Ta3Hf3Ti2Si8 [Pmm2] by PBE => density 8.828 g cm⁻³, average nearest-neighbor distance ⟨dNN⟩ 2.619 Å, cell length a 3.670 Å, length of lattice vector b 7.493 Å, unit-cell edge length c 9.568 Å, average distance from Ti to its 12 nearest neighbors 2.864 Å
KSbZn [#194] by r2SCAN => density 4.02 g cm⁻³, decomposition energy ΔEd (compound minus competing phases) -107 meV per atom, atomization energy per atom 2.15 eV/atom
C16 Zr2Ni [I4/mcm], (101) surface, no spin by r2SCAN => work function 3.51 eV
Ba2Br6Sn [#164] by r2SCAN+rVV10 => total magnetic moment per atom 0.00 μB/atom
LiTa3N4 [Pnnm] by HSE06 => calculated bandgap energy 0.00 eV
silver tetrabromomercurate(II) (Ag2HgBr4) [#82] by r2SCAN => calculated Eg (direct) 1.56 eV
MgSe2Zn [#166], biaxially strained by -1% in the (0001) plane by PBEsol => K0 77 GPa
ZnSiN2 [R3m] by PBE (remark: doubtful: it includes the strain energy of another functional's geometry) => ΔHf -0.41 eV/atom
delafossite copper(I) gallium oxide, biaxially strained by -1% in the (0001) plane by LDA => E(ε) − E(0) 3.130 meV per atom
KNaGdNbO5 [P4/nmm], interstitial O by r2SCAN => O–host binding energy for a single guest atom -0.51 eV, lattice volume expansion due to a single oxygen interstitial 9.5 Å^3, Δμ_tot of the cell upon incorporation of a single O atom 0.00 μB
Bi2SbSr [#123], wavelength: 633, thickness: 10 by PBEsol, for the best-conducting or the mean polarisation => lowest plasmon energy (best-conducting or mean polarization) 12.92 eV
paraelectric caesium dihydrogen phosphate by r2SCAN+rVV10 => total magnetic moment per atom 0.00 μB/atom
Br3FRb4 [#221] by PBEsol => ε∞ (isotropic average) 2.446, n_avg (long-wavelength limit, mean over directions) 1.564, signed birefringence (nε − nω) 0.000
dipotassium trisulfide (K2S3) [#36] by r2SCAN+rVV10 => ΔHf -0.97 eV/atom; vs expt.: formation enthalpy -467 kJ/mol (at 298 K, from a table of recommended values)
4H polytype of SiC containing 10^20.7 Al dopant atoms/cm³ after 2200 °C growth in a 10^−4 bar hydrogen ambient with anion share 0.9 followed by annealing at 1250 °C by VASP (PBEsol with hybrid band edges) (remark: hydrogen from H2 or its compound with the anion, whichever gives it the lower chemical potential) => decimal logarithm of the hole number density per cubic centimetre 18.39, acceptor level above the valence band maximum 0.354 eV, log₁₀(solubility/cm⁻³) 20.34, supersaturation Δμ 0.288 eV
Cu3Ge2Mn [#99] by r2SCAN+rVV10 => density 7.83 g cm⁻³, decomposition energy ΔEd (compound minus competing phases) 50 meV per atom, atomization energy per atom 4.01 eV/atom, D(EF) 0.33 per eV per atom
NiP3 [Im-3] by PBEsol, quasi-harmonic to first order => PBEsol coefficient of linear thermal expansion (CLTE) at 300 K, averaged over the three axes 7.7 ppm/°C, mean linear CTE (300–1000 K, PBEsol) 8.9 ppm/°C, average Grüneisen parameter at 300 K (PBEsol) 1.24, isochoric thermal pressure coefficient at 300 K calculated with the PBEsol functional 3.04 MPa/K
Ca3Li2Pb3Pd [#187] by r2SCAN => total magnetic moment per atom 0.00 μB/atom
Nb4PdSiSn2 [#140] by r2SCAN, from the Fermi surface => average Drude plasma frequency 1.91 eV
BiBr6Tl3 [#84] by HSE06 => calculated Eg (direct) 3.36 eV, calculated band gap including spin-orbit coupling 2.42 eV
CsHgBrCl2 [P3221] by r2SCAN+rVV10 => total magnetic moment per atom 0.00 μB/atom
LuO7YZr2 [#74] by MACE-MPA-0 (machine-learned potential) => Hill-averaged shear modulus GH 87.47 GPa, Young's modulus (Voigt–Reuss–Hill average) 223.3 GPa
Cs2HgS2 [I4/mmm] by HSE06 => calculated Eg (direct) 3.11 eV
Gd2GeMoO8 [#82] by r2SCAN => density 6.86 g cm⁻³, decomposition energy ΔEd (compound minus competing phases) -48 meV per atom, atomization energy per atom 6.21 eV/atom